First-principles data

formula; symmetry; system; method; result; measured
Ca₂Zn₂Ga; C2/m; -; DFT-r2SCAN; "imaginary dielectric function ε2 (interband only) at 0.5 eV 66; imaginary dielectric function ε2 (interband only) at 0.75 eV 43; imaginary dielectric function ε2 (interband only) at 1 eV 31; imaginary dielectric function ε2 (interband only) at 1.25 eV 23; imaginary dielectric function ε2 (interband only) at 1.5 eV 23; imaginary dielectric function ε2 (interband only) at 2 eV 16"; -
AuInTe₂; I-42m; -; r2SCAN+rVV10 and r2SCAN; "dominant Raman mode frequency 114 cm⁻¹; % of total integrated Raman intensity in the dominant peak 37; differential Raman cross section per unit volume of the strongest line 9700 ×10⁻⁹ per cm per sr; sum of the scattering efficiencies of all Raman lines 26000 ×10⁻⁹ per cm per sr; average high-frequency dielectric constant ε∞ 8.61"; -
Ca₂Mn₂O₂SeS; Cm; at a temperature of 300 K; DFT-r2SCAN; "phononic part of the thermal conductivity for heat flow along the crystallographic a axis 3.5 W/m·K; κL along b 5.0 W/m·K; κph ∥ c 3.2 W/m·K"; -
A15 Nb3Ga; Pm-3n; -; DFT-r2SCAN; B0 172 GPa; bulk modulus 198 GPa (powder)
NdRu2Si2; I4/mmm; -; DFT-r2SCAN; "N_5d(EF) of Nd in states/(eV·Nd atom) 0.53; N_4d(EF) of Ru in states/(eV·Ru atom) 0.46; N_3p(EF) of Si in states/(eV·Si atom) 0.19"; -
CuZn₃₇PtInTe₄₀; Pm; -; r2SCAN+rVV10; "crystallographic density Dx 5.82 g/cm3; cohesive energy Ec 2.69 eV atom⁻¹"; -
Sc2Mn2CSi2; I4/mmm; neutral Sc interstitial, 35-atom cell; DFT-HSE06; "electronic density of states near the Fermi level (within about 0.4 eV) 0.448 states/eV per atom; spin polarization near the Fermi level 17.11 %; maximum atom-resolved spin moment 1.653 μ_B"; -
Hg₂CdS₃; Cc; (010) face, terminated by Hg₂S₂ over HgCdS₂, from the bulk band edges; DFT-HSE06; CBM depth below vacuum 5.4 eV; -